1. zircon gadolinium vanadate: PBEsol+U (remark: without LO-TO splitting) top optical phonon 888 cm-1; vs measured: highest zone-centre phonon 884 cm⁻¹ (Raman)
2. neodymium molybdenum oxide Nd₂Mo₂O₇ (I4₁/a): r2SCAN+U (remark: without LO-TO splitting) top optical phonon 699 cm-1
3. beryllium zinc telluride BeZn₂Te₃ (P3m1), P = 1 GPa: HSEsol (remark: without LO-TO splitting) top optical phonon 489 cm-1
4. Ca(BF₄)₃ (P6₃/m): r²SCAN (remark: without LO-TO splitting) top optical phonon 1024 cm-1